Calculated properties

| compound | space group | method | remark | result | experimental value |
|---|---|---|---|---|---|
| rhombohedral GeOV₂ | R3m | DFT (PBEsol) | - | lowest optical phonon at the zone centre (negative if imaginary) 80.74 cm⁻¹ | - |
| YScAl2Ge2 | Pm | PET-MAD-S 1.6 (machine-learned potential) | - | volume 19 Å³/atom | - |
| monoclinic RuSSb | P2₁/c | r2SCAN with spin–orbit coupling | The undoped crystal's own electrons and holes change the coefficient by 10 μV/K or more up to 10¹⁹ per cm³ at 900 K, and the second set's often at heavier doping and lower temperature too. Those values hang on the gap, and on giving electrons and holes the same relaxation time. r2SCAN usually makes a gap too narrow. HSE06 gives these bands a gap of 1.49 eV | undoped conductivity over relaxation time (best conducting, 600 K) 0.00047 ×10¹⁸ per Ω m s; undoped conductivity over relaxation time (best conducting, 900 K) 0.029 ×10¹⁸ per Ω m s; undoped conductivity over relaxation time (second, 600 K) 0.00044 ×10¹⁸ per Ω m s; undoped conductivity over relaxation time (second, 900 K) 0.027 ×10¹⁸ per Ω m s; undoped conductivity over relaxation time (third, 600 K) 0.00037 ×10¹⁸ per Ω m s; undoped conductivity over relaxation time (third, 900 K) 0.020 ×10¹⁸ per Ω m s | - |
| tetragonal AlCd₂CuTe₄ | I4̄2m | HSE06+D3 | - | net moment 0.0 μB/atom | - |
| tetragonal HfRh₄Sc₅ | P4/mmm | DFT (r2SCAN) | - | states at the Fermi level 0.53 per eV per atom | - |
| tetragonal Ca₂CuIn₈ | P4/mmm | DFT (r2SCAN) | - | reflectance (450 nm) 76 %; reflectance (550 nm) 78 %; reflectance (633 nm) 80 %; reflectance (650 nm) 80 % | - |
| tetragonal CdClF₂Tl | P4mm | r2SCAN+U, scaled to measurement | - | energy of Mn²⁺'s emission from r2SCAN+U 2.13 eV | - |
| fergusonite lanthanum niobate | C2/c | hybrid DFT (HSE06) | - | calculated band gap 5.4 eV | band gap = 4.35 eV (monoclinic fergusonite, powder, UV-vis diffuse reflectance) |
| monoclinic CaMoN₃ | C2/m | HSE06 with spin–orbit coupling | - | undoped Seebeck coefficient with scattering by density of states (900 K) 147 μV/K | - |
| Zr3Ni2PdAl3 | P-62m | DFT (r2SCAN) | - | states at the Fermi level per eV per atom of its element (Zr 4d) 0.62; states at the Fermi level per eV per atom of its element (Ni 3d) 0.36; states at the Fermi level per eV per atom of its element (Pd 4d) 0.084; states at the Fermi level per eV per atom of its element (Al 3p) 0.20 | - |
| CrP3O9 | Cc | r2SCAN+U | - | bulk modulus 68 GPa | - |
| orthorhombic Eu₃LaO₁₆V₄ | C222 | DFT (r2SCAN) | - | mean electron mass 42.00 m_e | - |
| hexagonal Ga₆Ir₄La | P6̄m2 | DFT (r2SCAN) | - | states at the Fermi level 0.39 per eV per atom | - |
| orthorhombic CsTe₂Zr₃ | Cmcm | rev-vdW-DF2 | - | net moment 0.0 μB/atom | - |
| tetragonal Ir₂MnV | P4/mmm | MACE-MPA-0 (machine-learned potential) | - | volume 14 Å³/atom | - |
| rhombohedral AgCu₃ | R3̄m | DFT (r2SCAN) | - | energy of formation 0.1 eV/atom | - |